Computed values

- ordered GaP0.5Sb0.5 in No. 160, lattice fixed to that of Ga2PAs: PBEsol calculated E_gap 0.00 eV
- wurtzite ZnO in P63mc, +3.6% biaxial strain in the (0001) plane, other dimensions held: GLLB-SC calculated E_gap 2.25 eV; vs lab value: unstrained ZnO (hexagonal, P63mc): band gap 3.3 eV
- ClCuGaP in No. 24, -1.5% (001) biaxial strain: PBEsol calculated E_gap 0.66 eV
- Cl6Fe3O in No. 2: r2SCAN+U+rVV10 calculated E_gap 1.61 eV
- AlGa2Li3O6 in No. 12: PBE calculated E_gap 4.56 eV
- zincblende AsGa in No. 216: r2SCAN calculated E_gap 0.94 eV; vs lab value: band gap 1.42 eV (300 K, bulk)
- N3Rb in No. 123: GW (G₀W₀@LDA) calculated E_gap 6.54 eV
- WMo3S4Se4 in Pm: GLLB-SC calculated E_gap 1.18 eV
- BaBr6Mg2 in No. 162: HSE06 calculated E_gap 5.64 eV
- PbSb2Te4 in No. 166: HSE06 calculated E_gap 0.61 eV
- Cd4HgTe2Se3 in Cm: HSE06 calculated E_gap 0.98 eV
- Ca2N2Zn in No. 139, 8 GPa: r2SCAN calculated E_gap 0.76 eV; vs lab value: Ca2N2Zn (crystalline Ca2N2Zn, I4/mmm) at ambient pressure: band gap 1.6 eV (powder)
- Li2CuBN2 in P42/mnm: HSE06 calculated E_gap 3.33 eV
- F4Li5O2V in No. 12: r2SCAN+U calculated E_gap 1.12 eV
- Na2SnSe3 in Cmc21: DD-RSH-CAM with spin-orbit coupling calculated E_gap 3.15 eV
- BiRbS2 in No. 166: PBE calculated E_gap 1.38 eV; vs lab value: band gap 1.36 eV (300 K, thermal gap)